Computed values

According to r2SCAN+rVV10, tetragonal SnMg3Se4 (I-42m) has a calculated min. direct gap (incl. SOC) of 1.91 eV.
At the r2SCAN+rVV10 level, orthorhombic ScSbTe3 (Pnma) shows a calculated min. direct gap (incl. SOC) of 0.73 eV.
At the r2SCAN+rVV10 level, monoclinic ThCeSr2P4 (P2/m) shows a calculated min. direct gap (incl. SOC) of 0.75 eV.
According to r2SCAN, Zr3Ni4Bi2Sb2 (I-42m) has a calculated min. direct gap (incl. SOC) of 0.95 eV.
At the r2SCAN level, cubic IrPaBa2O6 (Fm-3m) shows a calculated min. direct gap (incl. SOC) of 1.43 eV.
At the r2SCAN+rVV10 level, Ba4H4ICl3 (P4mm) shows a calculated min. direct gap (incl. SOC) of 3.42 eV.
According to r2SCAN, monoclinic CsTlN2O6 (C2/c) has a calculated min. direct gap (incl. SOC) of 3.86 eV.
According to r2SCAN+rVV10, hexagonal rubidium auride oxide (Rb3AuO) (P63/mmc) has a calculated min. direct gap (incl. SOC) of 1.16 eV.
At the r2SCAN+rVV10 level, ThRhSb (F-43m) shows a calculated min. direct gap (incl. SOC) of 1.28 eV.
At the r2SCAN+rVV10 level, monoclinic Tl3AsBr6 (P21/c) shows a calculated min. direct gap (incl. SOC) of 1.77 eV.
According to r2SCAN, tetragonal BIT has a calculated min. direct gap (incl. SOC) of 2.27 eV.
At the r2SCAN level, orthorhombic K2SnCl4·H2O (Pnma) shows a calculated min. direct gap (incl. SOC) of 4.12 eV.
At the r2SCAN+rVV10 level, triclinic C24H46Cl2P2Pt (P-1) shows a calculated min. direct gap (incl. SOC) of 3.23 eV.
At the r2SCAN+rVV10 level, RbK2BiBr6 (R3) shows a calculated min. direct gap (incl. SOC) of 2.98 eV.
According to r2SCAN+rVV10, sulvanite-type copper tantalum telluride has a calculated min. direct gap (incl. SOC) of 1.74 eV.
Measurements on HgAgPS4 (Pc) find a band gap of 2.63 eV (optical band gap). According to r2SCAN, monoclinic HgAgPS4 (Pc) has a calculated min. direct gap (incl. SOC) of 1.93 eV.